First-principles data

rock-salt ZrC / DFT (PBEsol) / room-temperature resistivity: 16 uOhm cm; vs measured: resistivity = 68 μΩ cm
tetragonal ZrSrO₃ in I4/mcm / DFT (r2SCAN) (remark: the crystal is unstable) / negative of the reaction energy with ice: 0.10 eV per molecule
Lu₂O₃ in R3̄c / DFT (r2SCAN) / volume per atom: 14 Å^3/atom; vs measured: Lu2O3 (I213): volume = 13.94 Å³/atom (diffraction)
Ca2Pt2Ge in C2/c / DFT (r2SCAN) / calculated density: 8.57 g/cm³ / decomposition energy (negative if stable): -37 meV/atom / atomization energy per atom: 4.91 eV per atom / Fermi-level density of states: 0.46 per eV per atom